{"formula": "NbOsSe₄ homobilayer", "xc": "r2SCAN+rVV10", "normal stiffness [GPa/nm]": 58.7, "shear stiffness [GPa/nm]": 20.9, "gap between the layers' outermost nuclei [Å]": 2.67}
{"formula": "O₆PtSrW", "sg": "No. 149", "case": "same cell size and shape as BaPtWO₆", "xc": "DFT-r2SCAN", "remark": "without LO-TO splitting", "top optical phonon [cm⁻¹]": 739}
{"formula": "S₃Sn", "sg": "No. 1", "xc": "r2SCAN+rVV10", "energy of formation [eV per atom]": -0.38}
{"formula": "LiO₇P₂Tl", "sg": "No. 4", "xc": "DFT-r2SCAN", "hole mass (at 3° from a) [m_e]": 2.0, "hole mass (along b) [m_e]": 23}
{"formula": "SrRh2B2", "sg": "Fddd", "xc": "DFT-r2SCAN", "plasma energy (a) [eV]": 2.8, "plasma energy (b) [eV]": 2.4, "plasma energy (c) [eV]": 1.7}
{"formula": "C4H16N2O8S2Zn", "sg": "C2/m", "xc": "r2SCAN+rVV10", "electron density of states mass [m_e]": 0.73, "effective density of conduction states at 300 K [per cm³]": 1.6e+19, "distance to the next conduction band [eV]": 1.43, "hole mass [m_e]": 31, "hole density of states mass [m_e]": 17, "effective density of valence states at 300 K [per cm³]": 1.7e+21}
{"formula": "GaO₆Sr₂W", "sg": "No. 14", "xc": "r2SCAN+U", "Curie temperature [K]": 18, "mean field temperature [K]": 23, "Curie Weiss temperature [K]": 23, "magnon bandwidth [meV]": 24, "spin wave stiffness [meV Å²]": 59, "exchange stiffness [pJ/m]": 0.19}
{"formula": "AgIn₃Y", "sg": "No. 107", "xc": "DFT-r2SCAN", "electrons per atom (filled shells, In 5p)": 2.3, "band centre from the Fermi level (filled shells, In 5p) [eV]": -3.36}
{"formula": "FeGe₂Mn₃", "sg": "No. 38", "xc": "DFT-r2SCAN", "mean surface energy of the equilibrium shape [J/m²]": 1.185, "share of the equilibrium shape on its main form of face [%]": 26, "flatness of the equilibrium shape": 1.06, "elongation of the equilibrium shape": 1.04, "sphericity of the equilibrium shape": 0.95, "formation energy of a 5 nm particle [eV per atom]": 0.042}
{"formula": "Al₅Si₆Y₄", "sg": "No. 36", "xc": "DFT-r2SCAN", "plasma frequency [eV]": 2.00, "rms Fermi velocity [×10⁵ m/s]": 2.78, "resistivity times mean free path [×10⁻¹⁶ Ω m²]": 38.5, "lowest plasma frequency [eV]": 1.66, "highest plasma frequency [eV]": 2.53, "resistivity times mean free path along best axis [×10⁻¹⁶ Ω m²]": 26.7}
{"formula": "rhombohedral dysprosium oxyfluoride", "xc": "DFT-r2SCAN", "volume [Å³ per atom]": 13.0}
{"formula": "rock-salt silver fluoride", "xc": "vdW-DF2", "volume [Å³ per atom]": 16.8, "measured": "volume = 14.89 Å³/atom (diffraction)"}
{"formula": "thallium bismuth sulfide", "sg": "No. 166", "case": "lead incorporated on the bismuth sublattice", "xc": "DFT-HSE06", "transition level above valence band (0/-1) [eV]": 0.00, "transition level below conduction band (0/-1) [eV]": 0.83}
{"formula": "CaAu4Zn2", "sg": "I4/mmm", "xc": "DFT-r2SCAN", "absorption of a small sphere in water (400 to 700 nm) [μm²/μm³]": 20, "absorption of a small sphere in water (700 to 1350 nm) [μm²/μm³]": 4.3}
{"formula": "Ba5Nb2O10", "sg": "Cmc21", "xc": "DFT-r2SCAN", "energy above hull [meV/atom]": 17, "cohesive energy [eV/atom]": 6.12, "density [g/cm³]": 5.88}
{"formula": "fluorite-type AuIn₂", "xc": "DFT-r2SCAN", "interband ε2 (0.5 eV)": 58, "interband ε2 (0.75 eV)": 41, "interband ε2 (1 eV)": 29, "interband ε2 (1.25 eV)": 19, "interband ε2 (1.5 eV)": 15, "interband ε2 (2 eV)": 35}